Simulation summary

crystal, space group, system, lab value, theory, remark, highest zone-center phonon [cm⁻¹]
BaMgSe2, #194, -, -, PBEsol, without LO-TO splitting, 274
Ag2W2O7, #2, -, -, r²SCAN, without LO-TO splitting, 982
Sc2YGaN4, #12, on the lattice of Sc2InGaN4, -, r²SCAN, without LO-TO splitting, 691
β-Cu2P2O7, -, -, -, r²SCAN, has imaginary modes; without LO-TO splitting, 1131
AgCuCdSnTe4, I-4, -, -, MACE-MPA-0 (machine-learned potential), without LO-TO splitting, 165
Fr2SrV4O12, #123, -, -, r2SCAN+U, without LO-TO splitting, 998
TiNbGe, #129, -, -, PBEsol, without LO-TO splitting, 377
SrCaAuGa, #160, -, -, PBEsol, without LO-TO splitting, 187
Ni5Ag, P4/mmm, -, -, r²SCAN, without LO-TO splitting, 286
Hg3Zn3SeTe5, #156, at 1.5 GPa, -, MACE-MPA-0 (machine-learned potential), without LO-TO splitting, 208
PdAu2InSb, #156, -, -, HISS, doubtful: it relaxed to a cell whose proportions differ from the given one's by over 8%; without LO-TO splitting, 149
Rh2ZnIn, #123, +2% biaxial strain in the (110) plane, -, PBEsol, without LO-TO splitting, 215
Y3Ni2Cu, P4/mmm, -, -, PET-OMat-S (machine-learned potential), without LO-TO splitting, 171
YbGa6, #125, -, -, r²SCAN, has imaginary modes; without LO-TO splitting, 278
Ta3W2N5, #187, -, -, SevenNet-0 (machine-learned potential), without LO-TO splitting, 618
La2Ni4ZnGe3, P-4m2, on the lattice of La2Rh4ZnGe3, -, PBEsol, without LO-TO splitting, 199
NbIrCo2, #123, +0.8% biaxial strain in the (110) plane, -, HSE06, without LO-TO splitting, 261
BiN2F5, Immm, +3.6% shear strain between [010] and [100], -, PET-OMAD-S+D3(BJ) (machine-learned potential), without LO-TO splitting, 2375
Cs2PdH4, #136, "+3.6% uniaxial strain along [001], other dimensions held", -, r²SCAN, without LO-TO splitting, 1859
NbNiP, #62, -, -, r²SCAN, without LO-TO splitting, 408
Cs2SnBrCl3I2, #42, +2% biaxial strain in the (100) plane, -, PBEsol, without LO-TO splitting, 271
Zr3SiSe, #63, +1.6% biaxial strain in the (001) plane, -, MACE-MPA-0 (machine-learned potential), without LO-TO splitting, 319
KSnH, #40, -2% biaxial strain in the (001) plane, -, PBEsol, without LO-TO splitting, 1485
wurtzite CdTe, -, -0.5% uniaxial strain along [0001], unstrained CdTe (F-43m): highest zone-centre phonon 141 cm⁻¹ (Raman scattering), LDA, without LO-TO splitting, 155
LaRh2Pt3, #65, -, -, PBEsol, without LO-TO splitting, 255
SrAgZn2Ga, #44, -, -, PBEsol, without LO-TO splitting, 188
SrPdBr6, #148, -, -, N12, without LO-TO splitting, 235
MnFe2Al3, #123, -, -, r²SCAN, doubtful: it relaxed to a cell whose proportions differ from the given one's by over 8%; without LO-TO splitting, 365
cubic YSn3, -, -, -, MACE-MPA-0 (machine-learned potential), without LO-TO splitting, 132
TaNi2Al, Fm-3m, -, -, PBEsol, without LO-TO splitting, 303
NaHF2, R-3m, -, "highest zone-centre phonon 1500 cm⁻¹ (A2u, HF2 asymmetric stretch, broad band, vibrational and neutron spectroscopy)", r²SCAN, without LO-TO splitting, 1426
Mg6SnPbNF, #216, -, -, LDA, without LO-TO splitting, 505